crystal & space group & system & measured & method & result \\
\hline
Ti5AuGa2 & #140 & - & - & r²SCAN & mean Bader basin volume V_Bader of Ti 12.5 Å3; mean Bader basin volume V_Bader of Au 28.0 Å3; mean Bader basin volume V_Bader of Ga 21.6 Å3 \\
Cr3N2 & #166 & - & - & r²SCAN & lowest zone-centre optic mode frequency (negative when imaginary) 160.0 cm^-1 \\
FeGe2 & #136 & - & FeGe2 (I4/mcm): band gap 0 eV (metallic, no gap) & HSE & computed bandgap 0.64 eV \\
AgScTe2O8 & #65 & temp. 600 K & - & r²SCAN & κ_lat (a axis) 3.5 W/mK; κL along b 1.8 W/mK; lattice part of the thermal conductivity along c 4.1 W/mK \\